orthorhombic SrSnO₃ (space group Pnma, #62)
functional: DFT (r2SCAN)
frequency of the strongest Raman-active phonon: 234 cm^-1
percentage contribution of the strongest mode to the total integrated Raman intensity: 32
absolute Raman efficiency of the dominant peak: 43 ×10⁻⁹ per cm per sr
Raman efficiency (total): 140 ×10⁻⁹ per cm per sr
mean optical dielectric constant: 3.98

CaYAsSe (space group R3m, #160)
functional: r²SCAN+rVV10 and r²SCAN
frequency of the strongest Raman-active phonon: 237 cm^-1
percentage contribution of the strongest mode to the total integrated Raman intensity: 64
absolute Raman efficiency of the dominant peak: 2600 ×10⁻⁹ per cm per sr
Raman efficiency (total): 4000 ×10⁻⁹ per cm per sr
mean optical dielectric constant: 8.28

Sr3GeO5 (space group P-43m)
functional: DFT (r2SCAN)
frequency of the strongest Raman-active phonon: 767 cm^-1
percentage contribution of the strongest mode to the total integrated Raman intensity: 61
absolute Raman efficiency of the dominant peak: 130 ×10⁻⁹ per cm per sr
Raman efficiency (total): 210 ×10⁻⁹ per cm per sr
mean optical dielectric constant: 3.21

KLaGeSe₄ (space group P2₁, #4)
functional: r²SCAN+rVV10 and r²SCAN
frequency of the strongest Raman-active phonon: 216 cm^-1
percentage contribution of the strongest mode to the total integrated Raman intensity: 47
absolute Raman efficiency of the dominant peak: 2500 ×10⁻⁹ per cm per sr
Raman efficiency (total): 5300 ×10⁻⁹ per cm per sr
mean optical dielectric constant: 5.34

TiO₂(B)
functional: DFT (r2SCAN)
frequency of the strongest Raman-active phonon: 126 cm^-1
percentage contribution of the strongest mode to the total integrated Raman intensity: 14
absolute Raman efficiency of the dominant peak: 790 ×10⁻⁹ per cm per sr
Raman efficiency (total): 5700 ×10⁻⁹ per cm per sr
mean optical dielectric constant: 5.53
measured: TiO2 (rutile, P42/mnm): electronic permittivity = 7.33 (low temperature)

orthorhombic YF₃ (space group Pnma, #62)
functional: DFT (r2SCAN)
frequency of the strongest Raman-active phonon: 195 cm^-1
percentage contribution of the strongest mode to the total integrated Raman intensity: 15
absolute Raman efficiency of the dominant peak: 8.6 ×10⁻⁹ per cm per sr
Raman efficiency (total): 57 ×10⁻⁹ per cm per sr
mean optical dielectric constant: 2.57
measured: electronic permittivity = 2.397 (along b, 295 K, polarized infrared reflectance)

Ag₂SO₄ (space group I-42m, #121)
functional: DFT (r2SCAN)
frequency of the strongest Raman-active phonon: 955 cm^-1
percentage contribution of the strongest mode to the total integrated Raman intensity: 64
absolute Raman efficiency of the dominant peak: 200 ×10⁻⁹ per cm per sr
Raman efficiency (total): 320 ×10⁻⁹ per cm per sr
mean optical dielectric constant: 3.12

BaB₂O₄ (space group R3c, #161)
functional: DFT (r2SCAN)
frequency of the strongest Raman-active phonon: 55 cm^-1
percentage contribution of the strongest mode to the total integrated Raman intensity: 26
absolute Raman efficiency of the dominant peak: 46 ×10⁻⁹ per cm per sr
Raman efficiency (total): 180 ×10⁻⁹ per cm per sr
mean optical dielectric constant: 2.69

tetragonal zircon BiVO₄
functional: DFT (r2SCAN)
frequency of the strongest Raman-active phonon: 877 cm^-1
percentage contribution of the strongest mode to the total integrated Raman intensity: 35
absolute Raman efficiency of the dominant peak: 1100 ×10⁻⁹ per cm per sr
Raman efficiency (total): 3200 ×10⁻⁹ per cm per sr
mean optical dielectric constant: 5.33

C15 ZrMo₂ (space group Fd-3m, #227)
functional: DFT (r2SCAN)
frequency of the strongest Raman-active phonon: 195 cm^-1

Ba₂ZnO₃ (space group C2/c, #15)
functional: DFT (r2SCAN)
frequency of the strongest Raman-active phonon: 257 cm^-1
percentage contribution of the strongest mode to the total integrated Raman intensity: 9
absolute Raman efficiency of the dominant peak: 30 ×10⁻⁹ per cm per sr
Raman efficiency (total): 330 ×10⁻⁹ per cm per sr
mean optical dielectric constant: 4.02

In3(PO4)2 (space group I-43d)
functional: DFT (r2SCAN)
frequency of the strongest Raman-active phonon: 186 cm^-1
percentage contribution of the strongest mode to the total integrated Raman intensity: 25
absolute Raman efficiency of the dominant peak: 200 ×10⁻⁹ per cm per sr
Raman efficiency (total): 810 ×10⁻⁹ per cm per sr
mean optical dielectric constant: 3.73